Computed values

Within HSE06 with spin–orbit coupling, holes in β-Li2SO4 [P21/c] (remark: The holes are so heavy that they may hop rather than move in bands, which the calculation assumes) is found to have a Seebeck coefficient at 300 K (doping 1e+18 per cm³) of 818 μV/K, a Seebeck coefficient at 300 K (doping 1e+19 per cm³) of 620 μV/K, a Seebeck coefficient at 300 K (doping 1e+20 per cm³) of 421 μV/K and a Seebeck coefficient at 300 K (doping 1e+21 per cm³) of 224 μV/K.
Within r2SCAN+rVV10, InFr3Sb2 [Ibam] is found to have a quadrupole coupling size (Sb) of 333 MHz and a highest NQR line (Sb) of 98.8 MHz.
Cd3(BO3)2 [P-1] was studied in DFT-HSE06, where its theoretical least direct gap equals 3.62 eV.
Within r2SCAN+rVV10, SnMg4Se6 [Cc] is found to have a nearest neighbours (Sn–Se) of 2.46 Å and a nearest neighbours (Mg–Se) of 2.58 Å.
Within DFT-HSE06, holes trapped by the film itself in a-Te33.33O66.67 (at.%) (remark: this method missed its lab check; a learned potential made the glass; often inside a band) is found to have a standard deviation over sites of the vertical level above valence band (charge +1 to +2) of 0.12 eV.
InCu3Mg2 [P6_3/mmc] was studied in DFT-r2SCAN, where its mean Bader charge (Mg) equals 1.56 e, its mean Bader charge (Cu) equals -0.80 e and its mean Bader charge (In) equals -0.70 e.
GaZnCuIr(100) surface [I-4m2] (3.8 Å thick film) was studied in r2SCAN+SOC (remark: doubtful), where its work function equals 4.3 eV.
MgGeSb2(101) surface [I-42d] (terminated by a half layer of Sb, with Mg beneath, from the bulk band edges) was studied in r2SCAN+rVV10, where its surface ionization energy equals 4.4 eV.
Within r2SCAN+rVV10 with HSE06 band edges, sulfur on the bromine site (S_{Br}) in PdY6Br10 [P-1] (2i site, fractional coordinates 0.45, 0.82, 0.09, growth regime where this defect forms most readily) (remark: further charges may be stable) is found to have a formation energy with Fermi level in mid gap of 0.58 eV.
Within r2SCAN with spin–orbit coupling, ThK3F7 [Cm] is found to have a valence spin splitting of 23 meV, a valence spin splitting coefficient α of 0.15 eV Å and a conduction spin splitting of 0.00 meV.
CdI2-type magnesium diiodide [P-3m1] was studied in HSE06+D3, where its volume equals 32 Å³/atom. In the lab, it shows a volume of 34.18 Å³/atom (150 K, diffraction).
Within r2SCAN+rVV10, Ag2BaTe2 [P-3m1] is found to have a hole mass (in the ab plane) of 0.35 m_e and a hole mass (along c) of 0.79 m_e.
FeCuF6 [R-3] was studied in r2SCAN+U, where its vibrational free energy (50 K) equals 56 meV/atom, its vibrational free energy (100 K) equals 55 meV/atom, its vibrational free energy (200 K) equals 45 meV/atom, its vibrational free energy (298 K) equals 26 meV/atom, its vibrational free energy (600 K) equals -68 meV/atom and its vibrational free energy (1000 K) equals -249 meV/atom.
Silicon on the oxygen site (Si_{O}) in a-Y40O60 (at.%) (averaged over sites, E_F = E_VBM, relative to elemental Si and O2 molecules) was studied in DFT-r2SCAN (remark: the same calculation in HSE06 failed its lab check; a learned potential made the glass), where its formation energy (charge +2) equals 1.62 eV, its formation energy (charge +1) equals 4.48 eV, its formation energy (charge 0) equals 7.03 eV, its formation energy (charge -1) equals 10.40 eV and its formation energy (charge -2) equals 13.65 eV.
strontium thioindate [Fddd] was studied in r2SCAN and r2SCAN+rVV10, where its static permittivity equals 10.
Within DFT-r2SCAN, V3NbC2P2 [P3m1] is found to have a states at the Fermi level of 0.39 per eV per atom.